- LuTiGe (lutetium titanium germanide) (space group P4/nmm): DFT-r2SCAN states at the Fermi level per eV per atom of its element (Lu 5d) 0.54, states at the Fermi level per eV per atom of its element (Lu 4f) 0.002, states at the Fermi level per eV per atom of its element (Ti 3d) 0.51, states at the Fermi level per eV per atom of its element (Ge 4s) 0.006, states at the Fermi level per eV per atom of its element (Ge 4p) 0.091
- Sr3Ca3Pb10 (space group C2), on the lattice of Sr3Ca3Sn10: DFT-HSE06 density of states within about 0.4 eV of the Fermi level 0.381 states/eV per atom
- Sc-Zr-Ru-Zn compound ScZrRuZn (space group F-43m): DFT-r2SCAN nearest neighbours (Sc–Ru) 2.84 Å, nearest neighbours (Sc–Zn) 2.84 Å, nearest neighbours (Zr–Ru) 2.84 Å
- Ba2InBi4 (space group I4/mmm): r2SCAN+rVV10 (remark: metallic, and in good metals electrons carry most of the heat) bulk over shear modulus 1.70, longitudinal sound speed 2.91 km/s, transverse sound speed 1.67 km/s, mean sound speed 1.85 km/s, Debye temperature 167 K, minimum lattice thermal conductivity 0.32 W/(m K)
- cubic Sc2O3 (space group Ia-3): DFT (LDA) (remark: of the electrons alone, at long wavelengths) refractive index 2.16, birefringence 0.000; vs experimental value: refractive index = 1.88 (at 550 nm)
- orthorhombic YF3(010) grown on tetragonal ZnGeP2(110): r2SCAN+rVV10 work of separation 0.22 J/m², shortest distance across 2.86 Å, interface dipole 0.15 eV
- MnTi2(PO4)3 (space group R-3c): r2SCAN+U electron mass (along c) 3.7 m_e
- ordered In0.5Ga0.5As(001) slab (space group I-42d), terminated by half a plane of As, with InGa beneath: r2SCAN+rVV10 tensile surface stress averaged over directions 1.1 N/m
- AgSiF5 (space group C2/c): DFT-r2SCAN calculated least direct gap 3.50 eV
- AsP (space group P3m1), nanosheet, 1 layer: r2SCAN+D3(BJ) cleavage energy 0.3 J/m2
- Ba2LaNbO6 (barium lanthanum niobium oxide) (space group I4/m): DFT-r2SCAN hole mass (in the ab plane) 2.0 m_e, hole mass (along c) 4.9 m_e
- AlHfNbO6 (aluminum hafnium niobium oxide) (space group P4_2nm), (100) facet, 4.7 Å film: DFT-r2SCAN surface ionization energy 7.9 eV
- SrIrF6 (strontium iridium fluoride) (space group C2/m): DFT-r2SCAN energy above hull 6 meV/atom, cohesive energy 4.45 eV/atom, density 6.14 g/cm³, formation energy with spin-orbit coupling -2.701 eV/atom
- K3YF6 (space group P21/c): r2SCAN+rVV10 bulk modulus 37 GPa
- Sr2Bi2O7 (strontium bismuth oxide) (space group Imma), Bi-site Cr, site 4b at 0 0 0.5: r2SCAN with HSE06 band edges (remark: further charges may be stable) zero phonon line (hole capture at charge 0) 1.32 eV, relaxation energy (hole capture at charge 0) 0.58 eV, mean phonon energy (hole capture at charge 0) 60 meV, classical barrier to nonradiative capture (hole capture at charge 0) 0.23 eV, emission peak if radiative (hole capture at charge 0) 0.74 eV, emission width at 300 K (hole capture at charge 0) 0.48 eV
- Yb6NbO12 (space group R-3): DFT-r2SCAN lowest optical phonon at the zone centre (negative if imaginary) 97.11 cm⁻¹
- cubic Laves phase HfMo2(111) grown on cubic HfO2(111): r2SCAN+rVV10 (remark: this method failed a lab check: work of separation) work of separation 2.20 J/m²
- B19 WIr, -0.75% biaxial strain in the (100) plane: DFT-r2SCAN volume 15 Å³/atom; vs experimental value: unstrained WIr (Pmma): volume = 14.78 Å³/atom (diffraction)
- BiSe2 (space group C2/m): phonons at Γ and the response to a field (r2SCAN+rVV10) static permittivity, as AMSET was given it 52.0, polar phonon's effective energy 16 meV
- ScCuSe2 (scandium copper selenide), (110) surface slab, about 11 Å thick (on the ordered crystal's own axes): DFT-HSE06 electron affinity 3.9 eV
- ordered Ba0.6Sr0.4 (space group P2_1/m): DFT-r2SCAN nearest neighbours (Ba–Sr) 4.16 Å, nearest neighbours (Ba–Ba) 4.27 Å, nearest neighbours (Sr–Sr) 4.28 Å
- La3V2N6 (lanthanum vanadium nitride) (space group I4/mmm), (001) facet: RPBE (remark: on (001), O next to La, H to N) energy of H2O's fragments side by side in RPBE -0.75 eV
- Ba2SrCr2O6 (barium strontium chromium oxide) (space group I4/mmm): r2SCAN+U shear modulus 61.6 GPa, Young's modulus 157 GPa, Poisson ratio 0.27, density 5.76 g/cm³, hydrostatic bulk modulus 112 GPa, universal anisotropy index 0.69
- monoclinic CoSb2: r2SCAN + spin-orbit coupling (remark: The undoped crystal's own electrons and holes change the coefficient by 10 μV/K or more up to 10²⁰ per cm³ at 300 K, up to 10²⁰ at 600 K and up to 10²¹ at 900 K, and the second set's often at heavier doping and lower temperature too. Those values, of which some even have their sign reversed, hang on the overlap, and on giving electrons and holes the same relaxation time. HSE06 gives these bands no gap) undoped Seebeck coefficient (best conducting, 300 K) -12 μV/K, undoped Seebeck coefficient (best conducting, 600 K) -25 μV/K, undoped Seebeck coefficient (best conducting, 900 K) -47 μV/K, undoped Seebeck coefficient (second, 300 K) -14 μV/K, undoped Seebeck coefficient (second, 600 K) -14 μV/K, undoped Seebeck coefficient (second, 900 K) -4 μV/K